Computed values

1. InLa4Te2Se (P2/m, No. 10): r²SCAN+rVV10 mean Bader basin volume (La) 25.0 Å³, mean Bader basin volume (In) 42.2 Å³, mean Bader basin volume (Te) 42.6 Å³, mean Bader basin volume (Se) 35.3 Å³
2. K2PuB2O6 (R-3m, No. 166): r2SCAN calculated least direct gap 1.04 eV, calculated band gap with spin-orbit coupling 0.90 eV
3. Ag2CrS2F (P-3m1): r2SCAN net moment 0.00 μB/atom
4. YBS3O12 (C2/c, No. 15), substitutional F on the O site (F(O)), site 8f at 0.02 0.11 0.12: r²SCAN with HSE06 band edges unpaired electrons (charge +1) 0.00, unpaired electrons (charge 0) 1, unpaired electrons (charge -1) 0.00
5. 6R-TaS2 (R3m), -4.5% biaxial strain in the (0001) plane: vdW-DF-cx density of states within about 0.2 eV of the Fermi level 0.540 states/eV per atom
6. AgMgCo2F8 (Amm2): r²SCAN+U (remark: without LO-TO splitting) top optical phonon 484 cm-1
7. BiAg2LiCl6 (R3, No. 146): r2SCAN volume 24.3 Å³/atom
8. CuAgK2Cl5 (Cmc2_1, No. 36): r²SCAN+U+rVV10 states at the Fermi level per eV per atom of its element (Ag 4d) 1.05, states at the Fermi level per eV per atom of its element (Cu 3d) 0.73, states at the Fermi level per eV per atom of its element (Cl 3p) 0.35
9. Pd6Ag3Sb (P21/m): r2SCAN resistivity times mean free path along worst axis 24.6 ×10⁻¹⁶ Ω m²
10. Ba2MnGaSe5 (Cmc21): r²SCAN+rVV10 (remark: has imaginary modes; without LO-TO splitting) top optical phonon 284 cm-1
11. Ir3MgLa2P4 (P-4m2, No. 115): r2SCAN electrons per atom (filled shells, P 3p) 3.6, band centre from the Fermi level (filled shells, P 3p) -4.51 eV
12. NiSn (P63/mmc): r2SCAN volume 17.0 Å³/atom; vs measured: volume = 18.18 Å³/atom (diffraction)
13. CoCaNaF6 (C2, No. 5): r²SCAN+U other spins edge below the valence band top 0.06 eV, other spins edge above the conduction band bottom 0.15 eV
14. Ga4Au3AgCa2 (P-4m2, No. 115): r2SCAN interband ε2 (0.5 eV) 118, interband ε2 (0.75 eV) 56, interband ε2 (1 eV) 30, interband ε2 (1.25 eV) 22, interband ε2 (1.5 eV) 17, interband ε2 (2 eV) 18
15. Tl3PO4 (P6_3, No. 173), (12-30) facet: r²SCAN+rVV10 surface energy 0.31 J/m2
16. AlLi3N2 (Ia-3, No. 206), at 300 K: r2SCAN cubic forces at classical thermal displacements percent of harmonic 15, four phonon percent of heat carrying phonons scattering 3, tunnelling percent of conductivity 13
17. PbTiO3 (P63mc): r²SCANh, of the electrons alone, at long wavelengths birefringence 0.110, refractive index 2.454; vs measured: PbTiO3 (P4mm): refractive index = 2.668 (ceramic, at 633 nm, 300 K, ellipsometry)
18. LaAs2P (Pm, No. 6), negative charge carriers (e⁻): r²SCAN with spin–orbit coupling (remark: The undoped crystal's own electrons and holes change the coefficient by 10 μV/K or more up to 10¹⁹ per cm³ at 300 K, up to 10²⁰ at 600 K and up to 10²⁰ at 900 K, and the second set's often at heavier doping and lower temperature too. Those values hang on the overlap, and on giving electrons and holes the same relaxation time. r2SCAN can close a real gap. HSE06 gives these bands no gap) Seebeck coefficient at 600 K (doping 1e+18 per cm³) -32 μV/K, Seebeck coefficient at 600 K (doping 1e+19 per cm³) -48 μV/K, Seebeck coefficient at 600 K (doping 1e+20 per cm³) -85 μV/K
19. C5H9N5S (P2_1/c, No. 14): HSE06 calculated least direct gap 4.46 eV, calculated band gap with spin-orbit coupling 4.46 eV
20. InScSe2 (P6_3/mmc, No. 194), on the lattice of ScInS2: HSE03 lowest optical phonon at the zone centre (negative if imaginary) 49.59 cm⁻¹
21. Mg2HgZnTe3S (Cm): PBEsol (remark: doubtful) mean electronic relative permittivity 7.793, long-wavelength refractive index (mean over directions) 2.792
22. amorphous Si0.9Mg0.1O1.9 on 4H-SiC: r²SCAN with hybrid band edges (remark: a learned potential made the glass; this method failed a lab check: barrier for electrons) electron barrier 2.948 eV
23. Zn2AgCa4 (I4/mmm, No. 139): r2SCAN quadrupole coupling size (Ca) 2.19 MHz, highest NQR line (Ca) 0.469 MHz, field gradient's asymmetry (Ag) 0.00
24. CuAg2PS4 (I-4, No. 82), S vacancy (V(S)), in the growth that favours it most: r²SCAN with HSE06 band edges (remark: further charges may be stable) formation energy with Fermi level in mid gap 1.20 eV
25. Ba3Au3In8 (Immm): r2SCAN resistivity times mean free path along worst axis 30.7 ×10⁻¹⁶ Ω m²
26. Sr2NiAgP2 (P-6m2): r2SCAN permittivity at 633 nm (ε1) 7.6, permittivity at 633 nm (ε2) 6.0
27. Sn6Ir4Zr (I-42m, No. 121): r2SCAN absorption of a small sphere in water (400 to 700 nm) 9.3 μm²/μm³, absorption of a small sphere in water (700 to 1350 nm) 6.2 μm²/μm³
28. Si16Te11Se73 glass (at.%): r²SCAN+rVV10 (remark: a learned potential made the glass) harmonic heat capacity (100 K) 0.217 J/(g K), harmonic heat capacity (150 K) 0.258 J/(g K), harmonic heat capacity (200 K) 0.281 J/(g K), harmonic heat capacity (250 K) 0.295 J/(g K), harmonic heat capacity (300 K) 0.303 J/(g K), harmonic heat capacity (400 K) 0.313 J/(g K)
29. TiNb4N5 (C2/m): PBEsol volume 10.3 Å³/atom
30. PtTe–ML ZrSe2 interface: r²SCAN+rVV10 with HSE06 band edges (remark: this method failed a lab check: a barrier's change between two contacts, against spectra) electron barrier 0.260 eV, hole barrier 0.782 eV
31. KCuP3O9 (P1): r²SCAN+U electrons per atom (filled shells, K 3p) 6.0, band centre from the valence band top (filled shells, K 3p) -11.13 eV, electrons per atom (filled shells, Cu 3d) 9.1, band centre from the valence band top (filled shells, Cu 3d) -3.16 eV, electrons per atom (filled shells, P 3p) 1.1, band centre from the valence band top (filled shells, P 3p) -6.11 eV
32. Ru2LaB2 (Fddd, No. 70), (110) facet: r²SCAN+rVV10 surface energy 2.06 J/m2